First-principles data

r²SCAN gives Al2Ni3 (space group P4/mmm) an energy above the convex hull of 59 meV atom⁻¹, a cohesion energy of 4.75 eV/atom, a D(E_F) of 0.54 per eV per atom, an unrenormalized Sommerfeld coefficient γ_0 of 6.35 mJ/(mol K²) and a ρ of 6.66 g/cm³.

r²SCAN predicts that YIrSn (space group Pnma) has an energy above the convex hull of 0.0 meV atom⁻¹, a cohesion energy of 5.74 eV/atom, a D(E_F) of 0.47 per eV per atom, an unrenormalized Sommerfeld coefficient γ_0 of 3.36 mJ/(mol K²), a ρ of 10.43 g/cm³ and a formation energy E_f calculated with spin–orbit coupling (SOC) of -0.898 eV/atom.

r²SCAN predicts that CuZr6Te2 (space group P-62m) has an energy above the convex hull of 0.0 meV atom⁻¹, a cohesion energy of 5.32 eV/atom, a D(E_F) of 0.47 per eV per atom, an unrenormalized Sommerfeld coefficient γ_0 of 10.08 mJ/(mol K²), a ρ of 7.43 g/cm³ and a formation energy E_f calculated with spin–orbit coupling (SOC) of -0.583 eV/atom.

r²SCAN predicts that La3Ge2Cl (space group Immm) has an energy above the convex hull of 0.0 meV atom⁻¹, a cohesion energy of 4.89 eV/atom, a D(E_F) of 0.18 per eV per atom, an unrenormalized Sommerfeld coefficient γ_0 of 2.64 mJ/(mol K²) and a ρ of 5.56 g/cm³.

r²SCAN predicts that Zr4GeP2 (space group Cmcm) has an energy above the convex hull of 62 meV atom⁻¹, a cohesion energy of 5.97 eV/atom, a D(E_F) of 0.32 per eV per atom, an unrenormalized Sommerfeld coefficient γ_0 of 5.25 mJ/(mol K²) and a ρ of 5.96 g/cm³.

r²SCAN gives Sc6IrZn3 (space group P21/m) an energy above the convex hull of 56 meV atom⁻¹, a cohesion energy of 4.04 eV/atom, a D(E_F) of 0.60 per eV per atom, an unrenormalized Sommerfeld coefficient γ_0 of 14.2 mJ/(mol K²), a ρ of 5.69 g/cm³ and a formation energy E_f calculated with spin–orbit coupling (SOC) of -0.468 eV/atom.

r2SCAN+rVV10 predicts that AgScSnSe4 (space group Imma) has an energy above the convex hull of 20 meV atom⁻¹, a cohesion energy of 4.00 eV/atom, a D(E_F) of 0.019 per eV per atom, an unrenormalized Sommerfeld coefficient γ_0 of 0.28 mJ/(mol K²), a ρ of 5.51 g/cm³ and a formation energy E_f calculated with spin–orbit coupling (SOC) of -0.902 eV/atom.

r²SCAN gives RhCr2N (space group P-6m2) an energy above the convex hull of 92 meV atom⁻¹, a cohesion energy of 4.72 eV/atom, a D(E_F) of 0.66 per eV per atom, an unrenormalized Sommerfeld coefficient γ_0 of 6.20 mJ/(mol K²) and a ρ of 8.20 g/cm³.

r²SCAN predicts that YUC2 (space group R-3m) has an energy above the convex hull of 0.0 meV atom⁻¹, a cohesion energy of 6.64 eV/atom, a D(E_F) of 0.36 per eV per atom, an unrenormalized Sommerfeld coefficient γ_0 of 3.40 mJ/(mol K²), a ρ of 9.05 g/cm³ and a formation energy E_f calculated with spin–orbit coupling (SOC) of -0.492 eV/atom.

r²SCAN predicts that Ir4NbY2Ge3 (space group P-4m2) has an energy above the convex hull of 56 meV atom⁻¹, a cohesion energy of 6.32 eV/atom, a D(E_F) of 0.56 per eV per atom, an unrenormalized Sommerfeld coefficient γ_0 of 13.2 mJ/(mol K²), a ρ of 11.52 g/cm³ and a formation energy E_f calculated with spin–orbit coupling (SOC) of -0.835 eV/atom.

r²SCAN gives Ag5CuSe4 (space group Immm) an energy above the convex hull of 83 meV atom⁻¹, a cohesion energy of 2.89 eV/atom, a D(E_F) of 0.42 per eV per atom, an unrenormalized Sommerfeld coefficient γ_0 of 9.8 mJ/(mol K²) and a ρ of 7.40 g/cm³.

r²SCAN predicts that AlIrSi (space group Pmn2_1) has an energy above the convex hull of 9 meV atom⁻¹, a cohesion energy of 5.86 eV/atom, a D(E_F) of 0.29 per eV per atom, an unrenormalized Sommerfeld coefficient γ_0 of 2.04 mJ/(mol K²), a ρ of 9.55 g/cm³ and a formation energy E_f calculated with spin–orbit coupling (SOC) of -0.716 eV/atom.

r²SCAN predicts that Al3Cr4 (space group I4/mmm) has an energy above the convex hull of 84 meV atom⁻¹, a cohesion energy of 3.65 eV/atom, a D(E_F) of 0.28 per eV per atom, an unrenormalized Sommerfeld coefficient γ_0 of 4.55 mJ/(mol K²) and a ρ of 5.07 g/cm³.

r²SCAN gives ZrTiNb (space group C2/m) an energy above the convex hull of 90 meV atom⁻¹, a cohesion energy of 5.51 eV/atom, a D(E_F) of 1.13 per eV per atom, an unrenormalized Sommerfeld coefficient γ_0 of 8.01 mJ/(mol K²) and a ρ of 6.56 g/cm³.

r²SCAN predicts that Ni4Sc5Ge6 (space group Immm) has an energy above the convex hull of 8 meV atom⁻¹, a cohesion energy of 4.93 eV/atom, a D(E_F) of 0.29 per eV per atom, an unrenormalized Sommerfeld coefficient γ_0 of 10.3 mJ/(mol K²) and a ρ of 6.14 g/cm³.

r²SCAN gives ordered AuIn1.5Ga4.5 (space group Immm) an energy above the convex hull of 120 meV atom⁻¹, a cohesion energy of 2.83 eV/atom, a D(E_F) of 0.34 per eV per atom, an unrenormalized Sommerfeld coefficient γ_0 of 5.67 mJ/(mol K²), a ρ of 8.14 g/cm³ and a formation energy E_f calculated with spin–orbit coupling (SOC) of -0.008 eV/atom.

r²SCAN gives Zn8NiSc3 (space group R3m) an energy above the convex hull of 69 meV atom⁻¹, a cohesion energy of 2.68 eV/atom, a D(E_F) of 0.50 per eV per atom, an unrenormalized Sommerfeld coefficient γ_0 of 14.2 mJ/(mol K²) and a ρ of 6.37 g/cm³.

r²SCAN gives IrNiPu (space group Imma) an energy above the convex hull of 0.0 meV atom⁻¹, a cohesion energy of 5.56 eV/atom, a D(E_F) of 1.17 per eV per atom, an unrenormalized Sommerfeld coefficient γ_0 of 8.31 mJ/(mol K²), a ρ of 16.54 g/cm³ and a formation energy E_f calculated with spin–orbit coupling (SOC) of -0.573 eV/atom.

r2SCAN+rVV10 predicts that KTe6 (space group C2/c) has an energy above the convex hull of 7 meV atom⁻¹, a cohesion energy of 2.58 eV/atom, a D(E_F) of 0.13 per eV per atom, an unrenormalized Sommerfeld coefficient γ_0 of 2.17 mJ/(mol K²), a ρ of 5.51 g/cm³ and a formation energy E_f calculated with spin–orbit coupling (SOC) of -0.302 eV/atom.

r²SCAN gives ordered La5Sn1.5Ge1.5 (space group P-62m) an energy above the convex hull of 54 meV atom⁻¹, a cohesion energy of 4.60 eV/atom, a D(E_F) of 0.68 per eV per atom, an unrenormalized Sommerfeld coefficient γ_0 of 12.80 mJ/(mol K²), a ρ of 6.27 g/cm³ and a formation energy E_f calculated with spin–orbit coupling (SOC) of -0.810 eV/atom.

r²SCAN gives Sc8CSe4S3 (space group R-3m) an energy above the convex hull of 15 meV atom⁻¹, a cohesion energy of 5.53 eV/atom, a D(E_F) of 0.38 per eV per atom, an unrenormalized Sommerfeld coefficient γ_0 of 14.2 mJ/(mol K²) and a ρ of 4.42 g/cm³.

r²SCAN predicts that AuAgPd2Ca4 (space group R-3m) has an energy above the convex hull of 31 meV atom⁻¹, a cohesion energy of 3.47 eV/atom, a D(E_F) of 0.47 per eV per atom, an unrenormalized Sommerfeld coefficient γ_0 of 8.80 mJ/(mol K²), a ρ of 6.15 g/cm³ and a formation energy E_f calculated with spin–orbit coupling (SOC) of -0.615 eV/atom.

r²SCAN gives AgCa2 (space group I4/mcm) an energy above the convex hull of 15 meV atom⁻¹, a cohesion energy of 2.56 eV/atom, a D(E_F) of 0.76 per eV per atom, an unrenormalized Sommerfeld coefficient γ_0 of 5.37 mJ/(mol K²) and a ρ of 3.35 g/cm³.

r²SCAN predicts that NpZn3P3 (space group P63/mmc) has an energy above the convex hull of 0.0 meV atom⁻¹, a cohesion energy of 3.39 eV/atom, a D(E_F) of 0.07 per eV per atom, an unrenormalized Sommerfeld coefficient γ_0 of 1.12 mJ/(mol K²), a ρ of 6.38 g/cm³ and a formation energy E_f calculated with spin–orbit coupling (SOC) of -0.660 eV/atom.

r²SCAN predicts that Sc2B3C2 (space group Cmmm) has an energy above the convex hull of 44 meV atom⁻¹, a cohesion energy of 6.64 eV/atom, a D(E_F) of 0.28 per eV per atom, an unrenormalized Sommerfeld coefficient γ_0 of 4.55 mJ/(mol K²) and a ρ of 3.35 g/cm³.

r²SCAN gives LaPrMgPb (space group F-43m) (remark: 4f levels left out) an energy above the convex hull of 110 meV atom⁻¹, a D(E_F) of 0.63 per eV per atom, an unrenormalized Sommerfeld coefficient γ_0 of 5.96 mJ/(mol K²), a ρ of 6.89 g/cm³ and a formation energy E_f calculated with spin–orbit coupling (SOC) of -0.439 eV/atom.

r²SCAN gives Cu3SbS4 (space group P-43m) an energy above the convex hull of 18 meV atom⁻¹, a cohesion energy of 3.56 eV/atom, a D(E_F) of 0.21 per eV per atom, an unrenormalized Sommerfeld coefficient γ_0 of 3.92 mJ/(mol K²), a ρ of 4.72 g/cm³ and a formation energy E_f calculated with spin–orbit coupling (SOC) of -0.305 eV/atom. When Cu3SbS4 (I-42m) is measured, the formation enthalpy is -248 kJ/mol (powder, 298 K, EMF). When Cu3SbS4 (famatinite, I-42m) is measured, the density is 4.687 g/cm³ (298 K, mineral, pycnometric).

r2SCAN+U+rVV10 gives CuAgTl2Cl6 (space group I4/mmm) an energy above the convex hull of 28 meV atom⁻¹, a D(E_F) of 0.16 per eV per atom, an unrenormalized Sommerfeld coefficient γ_0 of 3.7 mJ/(mol K²), a ρ of 5.50 g/cm³ and a formation energy E_f calculated with spin–orbit coupling (SOC) of -0.826 eV/atom.

r²SCAN gives V4HfB2 (space group Cmmm) an energy above the convex hull of 81 meV atom⁻¹, a cohesion energy of 5.84 eV/atom, a D(E_F) of 0.50 per eV per atom, an unrenormalized Sommerfeld coefficient γ_0 of 8.26 mJ/(mol K²), a ρ of 8.00 g/cm³ and a formation energy E_f calculated with spin–orbit coupling (SOC) of -0.488 eV/atom.

r²SCAN predicts that AlCr4Ta5 (space group P4/mmm) has an energy above the convex hull of 123 meV atom⁻¹, a cohesion energy of 5.71 eV/atom, a D(E_F) of 0.52 per eV per atom, an unrenormalized Sommerfeld coefficient γ_0 of 12.2 mJ/(mol K²), a ρ of 12.5 g/cm³ and a formation energy E_f calculated with spin–orbit coupling (SOC) of 0.018 eV/atom.

r²SCAN gives IrV9 (space group C2/m) an energy above the convex hull of 0.0 meV atom⁻¹, a cohesion energy of 5.17 eV/atom, a D(E_F) of 1.15 per eV per atom, an unrenormalized Sommerfeld coefficient γ_0 of 27.1 mJ/(mol K²), a ρ of 8.17 g/cm³ and a formation energy E_f calculated with spin–orbit coupling (SOC) of -0.252 eV/atom.

r2SCAN+rVV10 predicts that K2TlPbBr6 (space group P21/c) has an energy above the convex hull of 46 meV atom⁻¹, a cohesion energy of 2.91 eV/atom, a D(E_F) of 0.43 per eV per atom, an unrenormalized Sommerfeld coefficient γ_0 of 10.2 mJ/(mol K²), a ρ of 4.68 g/cm³ and a formation energy E_f calculated with spin–orbit coupling (SOC) of -1.251 eV/atom.